Simulation summary

According to r²SCAN, Ba₂YFe₃O₈ (P4/mmm) has a largest atomic magnetic moment of 3.71 Bohr magnetons, a volume magnetization μ0M of 0.00 T and a ferromagnetic stabilization energy relative to the lowest competing magnetic order of -309 meV per magnetic atom. Experimentally, it has an ordered moment of 3.49 μB (for Fe, 295 K, neutron powder diffraction).